DFT results

With PBEsol, we obtain for tetragonal CrFePt6 in P4/mmm, No. 123 (under biaxial strain of +0.8% in the (110) plane) a D(E) averaged from about 0.2 eV below to about 0.2 eV above EF of 1.252 states/eV per atom, a spin polarisation of the electronic states near the Fermi level of 27.99 %, a highest spin magnetic moment among all atomic sites of 3.252 Bohr magnetons, an E_strained − E_unstrained of 1.765 meV per atom and a mean in-plane normal stress in the tension-positive convention of 2.505 GPa. With r2SCAN+rVV10, we obtain for monoclinic CsNaZnI4 in P21/m, No. 11 a hull distance of 17 meV per atom, an E_coh per atom of 2.57 eV/atom, a mass per unit volume of 4.30 g/cm3 and a formation energy with SOC of -1.213 eV/atom. With r2SCAN with HSE06 band edges, we obtain for nitrogen substituting for selenium in cubic RhSbSe in P213, No. 198 (at the allowed chemical potentials that minimize its formation energy) a formation energy at the VBM for charge state +1 of 3.79 eV, a formation energy at the VBM for charge state 0 of 3.98 eV and a formation energy at the VBM for charge state -1 of 4.53 eV. With r2SCAN+U+rVV10, we obtain for CrF4 in C2/c (at 300 K) a median free path ℓ of the phonons that carry heat of 10 nm, a median vg (heat carriers) of 2.4 km/s and a median τ of heat-carrying phonons of 3.2 ps. With r²SCAN, we obtain for PdPt2Au in R-3m a mean Bader effective charge QB of Pd of 0.13 e, a mean Bader effective charge QB of Pt of -0.09 e and a mean Bader effective charge QB of Au of 0.05 e. Calculations on rhombohedral Pr2Rh3Si in R-3m, No. 166 with r²SCAN yield a ΔHf of -0.86 eV/atom. With r2SCAN+D4, we obtain for triclinic CsTlCu2Br3Cl in P1, No. 1 (under biaxial strain of +2.4% in the (001) plane) a mean clamped-ion dielectric constant of 3.351 and an isotropically averaged refractive index n(λ → ∞) of 1.831. With r²SCAN, we obtain for tetragonal Y4AgIn3 in P4/mmm, No. 123 an unscreened Drude plasma frequency ħω_p of 3.17 eV, a smallest principal value of unscreened ħω_p of 2.74 eV, a lowest bulk plasmon energy of 12.15 eV, a Q_LSP (−ε′/ε″) at 633 nm of 0.06, a solar absorptivity of the opaque material of 43 % and a daylight transmission at 10 nm thickness of 22 %. Calculations on RbTeS2 in P1 with optB88-vdW yield a calculated energy band gap of 1.08 eV. With r²SCAN, we obtain for tetragonal SrZnIn6 in P4/mmm, No. 123 a Re εr at 633 nm wavelength of -8.7 and a dielectric loss factor ε″ at 633 nm wavelength of 26. Calculations on rhombohedral Rb12Sc3In11O26 in R3, No. 146 with r²SCAN yield a high-frequency dielectric constant ε∞ (r2SCAN) of 3.89. With r²SCAN, we obtain for monoclinic PbBiVO5 in C2/m, No. 12 an EFG Vzz (Pb) of -19.6 ×10²¹ V/m², an asymmetry parameter of the electric field gradient at Pb of 0.02, an EFG Vzz (Bi) of -59.0 ×10²¹ V/m², an asymmetry parameter of the electric field gradient at Bi of 0.36, a magnitude of the Bi quadrupole coupling constant of 602 MHz and a Bi NQR frequency ν_NQR (highest line) of 99.2 MHz. Calculations on InF4 in C2/m with r2SCAN+rVV10 yield a mean on-site interatomic force constant (IFC) for In of 340 N/m and a mean on-site interatomic force constant (IFC) for F of 147 N/m. With r²SCAN, we obtain for triclinic Ca7La5Os4O24 in P1, No. 1 (remark: the magnetic order is undecided) a net magnetic moment μ of 0.03 Bohr magnetons per atom. Calculations on B2 YAg with revTPSS yield a ΔHf of -0.31 eV/atom. As measured, it has a formation enthalpy of -0.278 eV/atom. With r2SCAN+rVV10 with HSE06 band edges, we obtain for Se vacancy in Cd4TeSeS2 in I-42m (in the growth that favours it most) (remark: further charges may be stable) a formation energy with the Fermi level at midgap of 1.27 eV. Calculations on triclinic C30H14CuF8O4 in P-1, No. 2 with r2SCAN+rVV10 yield a volume per atom of 10.3 Å³ per atom. Calculations on NaTlNpCl5 in C2/c with r2SCAN+rVV10 yield a distance between the nearest sodium and chlorine atoms of 2.62 Å, a distance between the nearest neptunium and chlorine atoms of 2.72 Å and a distance between the nearest thallium and chlorine atoms of 3.11 Å. Calculations on monoclinic CuNiF4 in P21/c, No. 14 (evaluated at temperature T = 600 K) with r2SCAN+U yield a median free path ℓ of the phonons that carry heat of 6.6 nm, a median vg (heat carriers) of 2.7 km/s and a median τ of heat-carrying phonons of 2.1 ps. Calculations on tetragonal Pu4Cl5F4 in I4/m, No. 87 with r²SCAN yield a calculated energy band gap of 0.00 eV. With r²SCAN, we obtain for orthorhombic Mg2Ag5Zn in Pbam, No. 55 a magnitude of the Zn quadrupole coupling constant of 1.55 MHz and a Zn NQR frequency ν_NQR (highest line) of 0.459 MHz. With r²SCAN, we obtain for tetragonal HfNiGe2 in P4/nmm, No. 129 a compression modulus of 136 GPa. With r2SCAN+rVV10, we obtain for amorphous Si0.75La0.25O1.88 (remark: a learned potential made the glass; this method failed its lab check; its conductivities tend to be low) a κAF at 300 K of 0.689 W/m-K and a thermal diffusivity (300 K) of 0.369 mm²/s. Calculations on Sm(CN2)Cl in P21/m with r²SCAN yield a volume per atom of 14.9 Å³ per atom. Calculations on tetragonal LuCrO4 in I4122, No. 98 with r2SCAN+U shifted to the HSE06 gap yield a n(E ⊥ c) at 589 nm of 2.82 and a nc(589 nm) of 2.81. With PET-OMat-S (machine-learned potential), we obtain for SrSb2 in P21/m a volume per atom of 32.5 Å³ per atom. Calculations on tetragonal AgCu2Al (1 1 0) in P4mm, No. 99 (film thickness 8.7 Å) with PBEsol yield an electron work function of 4.75 eV. Calculations on hexagonal Y3PtIn3Ge2 in P-62m, No. 189 with r²SCAN yield an electron occupation of the 4d subshell per yttrium atom of 2.1, an occupied Y 4d band center relative to the Fermi level of -2.74 eV, an electron occupation of the 5d subshell per platinum atom of 9.0, an occupied Pt 5d band center relative to the Fermi level of -4.05 eV, an electron occupation of the 5s subshell per indium atom of 1.0 and an occupied In 5s band center relative to the Fermi level of -6.66 eV. Calculations on holes in rhombohedral B6O in R-3m, No. 166 with r2SCAN with spin–orbit coupling yield a maximum power factor per unit relaxation time (PF/τ) at 300 K of 13 ×10¹⁰ W/(m K² s), a maximum power factor per unit relaxation time (PF/τ) at 600 K of 56 ×10¹⁰ W/(m K² s) and a maximum power factor per unit relaxation time (PF/τ) at 900 K of 110 ×10¹⁰ W/(m K² s). With HSE06, we obtain for a neutral Nb vacancy (site 1 of 8) in Nb4AsP3 in Cm (32-atom cell) a D(E) averaged from about 0.4 eV below to about 0.4 eV above EF of 0.326 states/eV per atom. Calculations on Mn in R-3m with r²SCAN yield a lowest zone-center optical phonon frequency (negative if imaginary) of 115.9 cm-1. With r²SCAN, we obtain for monoclinic Sr2CaSi2N2 (2 0 -1) in P21/m, No. 11 an electron work function of 2.97 eV.